With DFT-LDA, we obtain for a two-dimensional (2D) nanosheet of MoWSeTe₃ an enthalpy of formation of -0.3 eV per atom.

With HSE06 hybrid DFT, we obtain for NbYO₄ in P2/c a magnetic moment per atom of 0.0 Bohr magnetons per atom.

Calculations on Ga₂LiBrCl₆ in C2 with r2SCAN+rVV10 yield a density ρ of 2.64 g cm⁻³, a decomposition energy ΔEd (compound minus competing phases) of 18 meV/atom and an energy of cohesion of 3.17 eV per atom.

With r2SCAN meta-GGA, we obtain for Ti3Pd3Si2As in P-62m a magnetic moment per atom of 0.0 Bohr magnetons per atom.

Calculations on bcc V (at a pressure of 3 GPa) with DFT-LDA yield a density of states within about 0.2 eV of the Fermi energy of 1.731 states/eV per atom and a Fermi-surface average of vF of 4.127 10⁵ m/s.

Calculations on RbF in Amm2 with HSE06 hybrid DFT yield a computed bandgap energy of 7.8 eV. Experiment gives RbF (Fm-3m) a band gap of 10.0 eV (approximate value).

Calculations on Zn2Mo3O8 in R-3m with r2SCAN+U yield a magnetic moment per atom of 0.0 Bohr magnetons per atom.

Calculations on Mn2FeCl6 in Pbcn with r2SCAN+U+rVV10 yield a maximum altermagnetic spin splitting of 0.05 eV, an average AM spin splitting of 0.005 eV and an energy by which the lowest altermagnetic ordering is favored over its best non-AM competitor of 10.3 meV per magnetic atom.

With r2SCAN meta-GGA, we obtain for Ir₂La₂K₃O₁₂ in P4̄ a density ρ of 5.29 g cm⁻³, a decomposition energy ΔEd (compound minus competing phases) of 97 meV/atom, an energy of cohesion of 4.80 eV per atom and a total density of states (TDOS) at EF of 0.37 per eV per atom.

With r2SCAN+rVV10, we obtain for PbSr₂Se₃ in P3̄m1 a density ρ of 5.71 g cm⁻³, a decomposition energy ΔEd (compound minus competing phases) of 16 meV/atom and an energy of cohesion of 4.32 eV per atom.

Calculations on LaLiI₂ in R3̄m with PBEsol, Reuss's bound at 300 K yield a BR (300 K, PBEsol) of 31 GPa.

Calculations on rutile SnO₂ ((001)-plane biaxial strain: -1.5%) with DFT (PBEsol) yield a softest optical mode frequency at q = 0 (negative if unstable) of 86.20 1/cm, a mean phonon thermal conductivity κph at a temperature of 300 K of 36.72 W m⁻¹ K⁻¹, an in-plane (⊥ c) lattice thermal conductivity at room temperature of 32.34 W m⁻¹ K⁻¹, a lattice thermal conductivity κL along c at room temperature of 45.47 W m⁻¹ K⁻¹ and a mean phonon thermal conductivity κph at room temperature, excluding phonon-isotope scattering of 38.49 W m⁻¹ K⁻¹. As measured, unstrained SnO2 (P42/mnm) has a thermal conductivity of 30.3 W/(m K) (ceramic, 311 K, 98% SnO2, bulk density 6.62 g/cm3) and a thermal conductivity of 98 W/(m K) (along c, 300 K). As measured, unstrained SnO2 (rutile, P42/mnm) has a thermal conductivity of 55 W/(m K) (in the basal plane).